1. Si2CN4 (space group Aea2), -2.4% strain applied along the [100] axis: HSE lattice constant a 5.353 Å, lattice constant b 13.98 Å, lattice constant c 4.864 Å, density 2.266 g/cm³, mean distance to the nearest neighbour 1.488 Å, shortest distance from N to its first shell of neighbours 1.199 Å; vs lab value: Si2CN4 (Aea2): a = 5.44, b = 13.58, c = 4.81 Å (powder, diffraction, on the paper's own axes)
2. TaW3 (space group Immm), (001) biaxial strain, ε = -2%: r²SCAN lattice constant a 3.131 Å, lattice constant b 4.426 Å, lattice constant c 9.221 Å, density 19.04 g/cm³, mean distance to the nearest neighbour 2.711 Å, shortest distance from Ta to its first shell of neighbours 2.711 Å
3. Y4Hf3Zr3O18 (space group Cm): r²SCAN lattice constant a 16.76 Å, lattice constant b 5.849 Å, lattice constant c 9.949 Å, density 6.128 g/cm³, mean distance to the nearest neighbour 2.089 Å, β of the conventional cell 126.2 °
4. Zr2B3 (space group Cmcm), -1% uniaxial strain along [001]: r²SCAN lattice constant a 3.547 Å, lattice constant b 20.45 Å, lattice constant c 3.166 Å, density 6.214 g/cm³, mean distance to the nearest neighbour 2.117 Å, shortest distance from B to its first shell of neighbours 1.829 Å